HC3SI2N (P21/c, 32 atoms per cell, 295 K, diffraction) by measurement -> unit-cell volume 707.8 Å³, or 22.12 Å³ per atom
GeS (Pnma, 8 atoms per cell, diffraction) by measurement -> unit-cell volume 164.3 Å³, or 20.54 Å³ per atom
Fe2Hf (C15, Fd-3m, Z = 8, 298 K) by measurement -> unit-cell volume 347.1 Å³, or 14.46 Å³ per atom
EuRu4P12 (filled skutterudite, Im-3, Z = 2) by measurement -> unit-cell volume 519.8 Å³, or 15.29 Å³ per atom
NiAl2O4 (spinel, Fd-3m, Z = 8, powder, 298 K, partly inverse, inversion degree 0.857, synchrotron XRD Rietveld) by measurement -> unit-cell volume 521.3 Å³, or 9.31 Å³ per atom
C8H20NiO8 (P-1, Z = 1, 293 K, diffraction) by measurement -> unit-cell volume 308.9 Å³, or 8.35 Å³ per atom
La3GaI3 (I4132, 56 atoms per cell, 293 K, diffraction) by measurement -> unit-cell volume 2032 Å³, or 36.29 Å³ per atom
FeI2 (CdI2 type (C6), P-3m1, 3 atoms per cell) by measurement -> unit-cell volume 96.03 Å³, or 32.01 Å³ per atom
Pr2Ir2O7 (pyrochlore, Fd-3m, Z = 8, 295 K, synchrotron powder XRD) by measurement -> unit-cell volume 1128 Å³, or 12.82 Å³ per atom
MgF2 (sellaite, rutile type, P42/mnm, Z = 2, 291 K, X-ray diffraction) by measurement -> unit-cell volume 65.13 Å³, or 10.85 Å³ per atom
Cs3YF6 (tetragonal, I4/mmm, 20 atoms per cell) by measurement -> unit-cell volume 464.3 Å³, or 23.21 Å³ per atom
HoPt2 (Fd-3m, Z = 8, diffraction) by measurement -> unit-cell volume 436.6 Å³, or 18.19 Å³ per atom
AlP (zincblende, F-43m, 8 atoms per cell, 298 K) by measurement -> unit-cell volume 163.7 Å³, or 20.46 Å³ per atom
KH3C3O3 (P21/c, 40 atoms per cell, diffraction) by measurement -> unit-cell volume 514.6 Å³, or 12.86 Å³ per atom
KAl2P2H8O12F (Pba2, Z = 2, diffraction) by measurement -> unit-cell volume 502.2 Å³, or 9.66 Å³ per atom
Cu2FeSnSe4 (stannite, I-42m, 16 atoms per cell, 300 K) by measurement -> unit-cell volume 363.5 Å³, or 22.72 Å³ per atom
NaYSe2O6 (Pna21, 40 atoms per cell, diffraction) by measurement -> unit-cell volume 587.3 Å³, or 14.68 Å³ per atom
Mo (Im-3m, 2 atoms per cell, diffraction) by measurement -> unit-cell volume 30.84 Å³, or 15.42 Å³ per atom
Sr2RuO4 (body-centred tetragonal K2NiF4 type, I4/mmm, Z = 2, powder, 300 K, x-ray diffraction) by measurement -> unit-cell volume 190.9 Å³, or 13.64 Å³ per atom
CoFe2O4 (cubic spinel, Fd-3m, Z = 8, ceramic, 298 K, XRD) by measurement -> unit-cell volume 595.8 Å³, or 10.64 Å³ per atom
HgI2 (α (red, tetragonal), P42/nmc, Z = 2) by measurement -> unit-cell volume 236.8 Å³, or 39.46 Å³ per atom
NaInSe2 (R-3m, hexagonal axes, 12 atoms per cell, diffraction) by measurement -> unit-cell volume 285.4 Å³, or 23.79 Å³ per atom
SnSe2 (hexagonal layered, P-3m1, Z = 1, powder X-ray diffraction) by measurement -> unit-cell volume 77.11 Å³, or 25.70 Å³ per atom
CoFe2O4 (spinel, Fd-3m, 56 atoms per cell) by measurement -> unit-cell volume 591 Å³, or 10.55 Å³ per atom
CsLaS2 (α-NaFeO2 type, R-3m, hexagonal axes, Z = 3, X-ray diffraction) by measurement -> unit-cell volume 386.7 Å³, or 32.22 Å³ per atom
ZnS (8H, P63mc, Z = 8) by measurement -> unit-cell volume 315.4 Å³, or 19.71 Å³ per atom
NaAsSe2 (Pbca, 64 atoms per cell, diffraction) by measurement -> unit-cell volume 1672 Å³, or 26.13 Å³ per atom
CsH (rock-salt, Fm-3m, Z = 4) by measurement -> unit-cell volume 260.8 Å³, or 32.60 Å³ per atom
CeRu4As12 (Im-3, 34 atoms per cell, X-ray diffraction) by measurement -> unit-cell volume 612.1 Å³, or 18.00 Å³ per atom
Ce(OH)3 (P63/m, Z = 2, diffraction structure determination) by measurement -> unit-cell volume 138.8 Å³, or 9.91 Å³ per atom
BiF5 (tetragonal, I4/m, 12 atoms per cell) by measurement -> unit-cell volume 182.3 Å³, or 15.19 Å³ per atom
OsS2 (pyrite, Pa-3, Z = 4) by measurement -> unit-cell volume 176.3 Å³, or 14.69 Å³ per atom